Simulation summary

At the r2SCAN+SOC level, valence-band holes in monoclinic ordered K$_{1.5}$Na$_{0.5}$WO$_4$ (C2/c, monoclinic) (remark: The holes are so heavy that they may hop rather than move in bands, which the calculation assumes) shows a peak τ-scaled power factor σS²/τ at 300 K of 9.5 ×10¹⁰ W/(m K² s), a peak τ-scaled power factor σS²/τ at 600 K of 9.6 ×10¹⁰ W/(m K² s) and a peak τ-scaled power factor σS²/τ at 900 K of 8.9 ×10¹⁰ W/(m K² s).

At the PBEsol level, monoclinic FeCoPdNi (P2/m, monoclinic) ((001) plane strained biaxially by +1%) shows a magnetic moment per atom of 1.38 Bohr magnetons per atom. As measured, unstrained Fe0.25Co0.25Ni0.25Pd0.25 (alloy, Fm-3m) has a saturation moment per atom of 1.478 μB (magnetization isotherm at 50 K).